DFT results

* trigonal ordered In0.5Al0.5P0.5As0.5 (P3m1), -0.75% biaxial strain in the (0001) plane: DFT-PBEsol strain perpendicular to the (0001) plane 0.393 %
* tetragonal SrZnSb2 (P4/nmm): DFT-PBEsol cell volume per atom 26.6 Å3/atom [measured: SrZnSb2 (Pnma): volume = 28.08 Å³/atom (diffraction)]
* cubic CdSe (Fm-3m): MS2 (remark: doubtful) density of electronic states g(E) within roughly 0.2 eV on either side of the Fermi level 0.098 states/eV per atom
* K4P2O7 (R3m): DFT-r2SCAN density ρ 2.40 g/cm^3, energy of cohesion 4.67 eV per atom [measured: K4P2O7 (phase not stated): density = 2.33 g/cm³]
* sphalerite ZnSe, at 1 GPa: GW (G₀W₀@PBE) calculated band gap Eg 2.46 eV [measured: ZnSe (F-43m) at ambient pressure: band gap = 2.6 eV (300 K)]
* tetragonal Fe3Zn (P4/mmm): DFT-r2SCAN magnetic moment 1.95 μB per atom
* β-Sn (I41/amd): CHGNet 0.3.0 (machine-learned potential) cell volume per atom 30.1 Å3/atom [measured: volume = 27.06 Å³/atom (298 K, diffraction)]
* cubic Ag3Au (Fm-3m), on the lattice of Li3Au: DFT-PBEsol average nearest-neighbor distance 2.693 Å, ⟨d⟩ from the Ag site to its 8 NNs 2.693 Å
* half-Heusler ScNiSb (F-43m), at 2.5 GPa: DFT-PBEsol frequency of the lowest Γ-point optical mode (negative values denote imaginary frequencies) 212.4 cm-1, mean phonon thermal conductivity κph at a temperature of 300 K 17.64 W/(m K), average lattice thermal conductivity of the isotopically pure crystal at 300 K 18.25 W/(m K) [measured: ScNiSb (F-43m) at ambient pressure: thermal conductivity = 8.1 W/(m K) (295 K, measured total)]
* orthorhombic RbKAuSb (Pmmn): DFT-HSE06 calculated smallest valence-to-conduction band separation at the same k-point 1.54 eV
* rhombohedral Zn2Ni3F12 (R-3): r2SCAN+U cell volume per atom 11.2 Å3/atom
* orthorhombic BaUOsO7 (Cmcm): r2SCAN+rVV10 magnetic moment 0.00 μB per atom